DFT results

crystal	space group	case	theory	result
Y2NiPtGa4	Amm2	-	r2SCAN	real dielectric function ε1(633 nm) -0.98; Im(ε) at 633 nm 23
gadolinium oxycarbonate	Cmcm	-	PBEsol ΔSCF, scaled to measurement	predicted lowest Ce³⁺ 4f → 5d excitation energy 3.28 eV
Y2ZrCo2	Immm	-	r2SCAN	mean Bader effective charge QB of Y 1.42 e; mean Bader effective charge QB of Zr 0.45 e; mean Bader effective charge QB of Co -1.65 e
CsKTiF6	P312	constrained to the CsKZrF6 lattice	HSE06+BSE	lowest direct exciton binding energy 4.260 eV; energy of the lowest optically active exciton 4.031 eV; index of refraction at 589 nm (excitons included) 1.501